When SrHfO3 (Pnma) is measured, the band gap is 6.1 eV (film, spectroscopic ellipsometry). At the DFT (r2SCAN) level, cubic strontium hafnium oxide shows a calculated SOC-corrected minimum direct gap of 4.41 eV.
At the r2SCAN+rVV10 level, NaTlMgBr4 (P21/m) shows a calculated SOC-corrected minimum direct gap of 4.15 eV.
According to DFT (r2SCAN), triclinic AsCuO4Pb (P-1) has a calculated SOC-corrected minimum direct gap of 2.12 eV.
At the DFT (r2SCAN) level, tetragonal AgF4Sb (I41md) shows a calculated SOC-corrected minimum direct gap of 3.02 eV.
At the r2SCAN+rVV10 level, Ta2Sb2S7 (Imm2) shows a calculated SOC-corrected minimum direct gap of 0.64 eV.
At the DFT (r2SCAN) level, Ac(BH4)3 (Fm-3c) shows a calculated SOC-corrected minimum direct gap of 5.61 eV.
According to DFT (r2SCAN), tetragonal CaCeO2Te (I4mm) has a calculated SOC-corrected minimum direct gap of 0.36 eV.
At the r2SCAN+rVV10 level, cubic Cd3HgSe4 (P-43m) shows a calculated SOC-corrected minimum direct gap of 0.45 eV.
According to r2SCAN+rVV10, triclinic MoRe2Te4 (P1) has a calculated SOC-corrected minimum direct gap of 0.76 eV.
At the r2SCAN+rVV10 level, Na2Hf(OH)6 (R-3) shows a calculated SOC-corrected minimum direct gap of 5.31 eV.
According to r2SCAN+rVV10, C8H16Cl2N2OPtS (P-1) has a calculated SOC-corrected minimum direct gap of 2.98 eV.
At the DFT (r2SCAN) level, triclinic titanium iodate (P-1) shows a calculated SOC-corrected minimum direct gap of 2.86 eV.
According to r2SCAN+rVV10, rhombohedral Br4RaSr (R-3m) has a calculated SOC-corrected minimum direct gap of 4.82 eV.
At the r2SCAN+rVV10 level, Ac2SiCl2 (P-3m1) shows a calculated SOC-corrected minimum direct gap of 0.71 eV.
At the r2SCAN+rVV10 level, CsLiAc2S4 (Cmcm) shows a calculated SOC-corrected minimum direct gap of 2.54 eV.
At the DFT (r2SCAN) level, rhombohedral AlBiO3 (R-3c) shows a calculated SOC-corrected minimum direct gap of 2.59 eV.
According to DFT (r2SCAN), orthorhombic Ba2NbO6Sb (Pmmn) has a calculated SOC-corrected minimum direct gap of 2.42 eV.
According to r2SCAN+rVV10, rhombohedral Cl6Cu2Sn (R-3) has a calculated SOC-corrected minimum direct gap of 0.83 eV.
According to DFT (r2SCAN), monoclinic BeLaN3Th (P21/m) has a calculated SOC-corrected minimum direct gap of 0.99 eV.